double perovskite Ca2FeOsO6
functional: r2SCAN+U
shear elastic modulus: 84.8 GPa
E: 220 GPa
Poisson's coefficient ν: 0.30
density ρ: 6.16 g/cc
bulk modulus (K): 180 GPa
universal anisotropy index A^U: 0.08

CaSc35Sb18P18 (P3m1, trigonal)
functional: r2SCAN
shear elastic modulus: 50 GPa
E: 125 GPa

U3O8 (Cmmm)
functional: r2SCAN+U
shear elastic modulus: 65 GPa
E: 174 GPa
experiment: U3O8 (Amm2): Young's modulus = 172.2 GPa (293 K)

CrCoGe (P63/mmc, hexagonal)
functional: r2SCAN
shear elastic modulus: 64.4 GPa
E: 171 GPa
Poisson's coefficient ν: 0.33
density ρ: 8.14 g/cc
bulk modulus (K): 161 GPa
universal anisotropy index A^U: 0.98

Y5As4S (I4/m, tetragonal)
functional: r2SCAN
shear elastic modulus: 59.2 GPa
E: 144 GPa
Poisson's coefficient ν: 0.22
density ρ: 5.37 g/cc
bulk modulus (K): 84.9 GPa
universal anisotropy index A^U: 0.49

Sc3MgNi4 (R-3m, rhombohedral)
functional: r2SCAN
shear elastic modulus: 47.1 GPa
E: 124 GPa
Poisson's coefficient ν: 0.31
density ρ: 5.40 g/cc
bulk modulus (K): 111 GPa
universal anisotropy index A^U: 0.17

ZnBeS2 (R3m, rhombohedral)
functional: r2SCAN
shear elastic modulus: 46.8 GPa
E: 119 GPa
Poisson's coefficient ν: 0.27
density ρ: 3.39 g/cc
bulk modulus (K): 85.8 GPa
universal anisotropy index A^U: 0.57

Sr3Mg2Cu2P4 (P-3m1)
functional: r2SCAN
shear elastic modulus: 48.0 GPa
E: 116 GPa
Poisson's coefficient ν: 0.20
density ρ: 3.90 g/cc
bulk modulus (K): 64.6 GPa
universal anisotropy index A^U: 0.06

YWC2 (Pnma, orthorhombic)
functional: r2SCAN
shear elastic modulus: 121 GPa
E: 306 GPa
Poisson's coefficient ν: 0.26
density ρ: 9.46 g/cc
bulk modulus (K): 214 GPa
universal anisotropy index A^U: 0.09

Au3Ge4 (C2/m, monoclinic)
functional: r2SCAN
shear elastic modulus: 21.3 GPa
E: 59.4 GPa
Poisson's coefficient ν: 0.39
density ρ: 10.4 g/cc
bulk modulus (K): 91.0 GPa
universal anisotropy index A^U: 0.62

Ni9ZnSi2 (P4/mmm, tetragonal)
functional: r2SCAN
shear elastic modulus: 108 GPa
E: 278 GPa
Poisson's coefficient ν: 0.29
density ρ: 8.47 g/cc
bulk modulus (K): 222 GPa
universal anisotropy index A^U: 0.61

Ba2TaN3 (Cmcm, orthorhombic)
functional: r2SCAN
shear elastic modulus: 29.0 GPa
E: 77.5 GPa
Poisson's coefficient ν: 0.33
density ρ: 6.52 g/cc
bulk modulus (K): 77.9 GPa
universal anisotropy index A^U: 1.0

Ba3In(BO3)3 (R-3, rhombohedral)
functional: r2SCAN
shear elastic modulus: 41.0 GPa
E: 106 GPa
Poisson's coefficient ν: 0.30
density ρ: 5.27 g/cc
bulk modulus (K): 85.3 GPa
universal anisotropy index A^U: 0.41

Li2SrSiTe4 (I-42m)
functional: r2SCAN+rVV10
shear elastic modulus: 15.6 GPa
E: 40.0 GPa
Poisson's coefficient ν: 0.28
density ρ: 4.48 g/cc
bulk modulus (K): 29.9 GPa
universal anisotropy index A^U: 0.24

AgAl3As2Se2 (P-4m2, tetragonal)
functional: r2SCAN
shear elastic modulus: 27.2 GPa
E: 71.8 GPa
Poisson's coefficient ν: 0.32
density ρ: 4.33 g/cc
bulk modulus (K): 66.2 GPa
universal anisotropy index A^U: 0.45

Ca2LaNi2 (C2/c)
functional: r2SCAN
shear elastic modulus: 13.1 GPa
E: 34.6 GPa
Poisson's coefficient ν: 0.32
density ρ: 4.33 g/cc
bulk modulus (K): 28.5 GPa
universal anisotropy index A^U: 1.9

Zr3RhIr2Al3 (P-62m, hexagonal)
functional: r2SCAN
shear elastic modulus: 62.1 GPa
E: 166 GPa
Poisson's coefficient ν: 0.34
density ρ: 9.01 g/cc
bulk modulus (K): 171 GPa
universal anisotropy index A^U: 1.4

BaBS3 (P21/c, monoclinic)
functional: r2SCAN+rVV10
shear elastic modulus: 8 GPa
E: 22 GPa

YbIr4Ge2P10 (C2/m, monoclinic)
functional: r2SCAN
shear elastic modulus: 116 GPa
E: 283 GPa

NaFeAs2O7 (P21/c, monoclinic)
functional: r2SCAN+U
shear elastic modulus: 38 GPa
E: 97 GPa

Ag2AuSnTe4 (I-42m, tetragonal)
functional: r2SCAN+rVV10
shear elastic modulus: 10.5 GPa
E: 29.6 GPa
Poisson's coefficient ν: 0.40
density ρ: 6.80 g/cc
bulk modulus (K): 50.6 GPa
universal anisotropy index A^U: 1.3

Zn2PI (I-42d, tetragonal)
functional: r2SCAN
shear elastic modulus: 21 GPa
E: 54 GPa

C4H4CuN3O3 (Pnma)
functional: r2SCAN+rVV10
shear elastic modulus: 12.8 GPa
E: 32.7 GPa
Poisson's coefficient ν: 0.28
density ρ: 2.27 g/cc
bulk modulus (K): 16.0 GPa
universal anisotropy index A^U: 8.9

Ca3InGa (Cmcm, orthorhombic)
functional: r2SCAN
shear elastic modulus: 18.7 GPa
E: 46.5 GPa
Poisson's coefficient ν: 0.24
density ρ: 3.41 g/cc
bulk modulus (K): 30.0 GPa
universal anisotropy index A^U: 1.7

Ba3CrO6 (R-3, rhombohedral)
functional: r2SCAN
shear elastic modulus: 19 GPa
E: 52 GPa

Al5As3Se3 (Pmm2, orthorhombic)
functional: r2SCAN
shear elastic modulus: 30.4 GPa
E: 76.4 GPa
Poisson's coefficient ν: 0.26
density ρ: 3.74 g/cc
bulk modulus (K): 52.4 GPa
universal anisotropy index A^U: 1.0

beta-Y2Si2O7 (C2/m, monoclinic)
functional: r2SCAN
shear elastic modulus: 62.4 GPa
E: 164 GPa
Poisson's coefficient ν: 0.32
density ρ: 4.01 g/cc
bulk modulus (K): 145 GPa
universal anisotropy index A^U: 1.4
experiment: shear modulus = 65 GPa, Young's modulus = 188 GPa (beta (type C), ceramic, 300 K, nanoindentation), Poisson's ratio = 0.32, density = 4.02 g/cm³ (β, theoretical (X-ray) density); Y2Si2O7 (γ, P21/c): bulk modulus = 112 GPa (ceramic)

NbAgGa2 (P4/mmm, tetragonal)
functional: r2SCAN
shear elastic modulus: 63.5 GPa
E: 165 GPa
Poisson's coefficient ν: 0.30
density ρ: 8.74 g/cc
bulk modulus (K): 139 GPa
universal anisotropy index A^U: 0.19

(NH4)2(H3PO4)(SO4) (Pc, monoclinic)
functional: r2SCAN+rVV10
shear elastic modulus: 11 GPa
E: 29 GPa

K2Mg(SeO4)2·6H2O (P21/c)
functional: r2SCAN
shear elastic modulus: 11.0 GPa
E: 28.8 GPa
Poisson's coefficient ν: 0.31
density ρ: 2.40 g/cc
bulk modulus (K): 25.3 GPa
universal anisotropy index A^U: 0.46
experiment: density = 2.3645 g/cm³ (293 K)

Ba3Ga3NbSi2O14 (P321)
functional: r2SCAN
shear elastic modulus: 48.0 GPa
E: 124 GPa
Poisson's coefficient ν: 0.29
density ρ: 5.03 g/cc
bulk modulus (K): 98.8 GPa
universal anisotropy index A^U: 0.15

Nb2Ni3Se8 (Pbam, orthorhombic)
functional: r2SCAN
shear elastic modulus: 24.7 GPa
E: 58.7 GPa
Poisson's coefficient ν: 0.19
density ρ: 5.88 g/cc
bulk modulus (K): 27.0 GPa
universal anisotropy index A^U: 1.5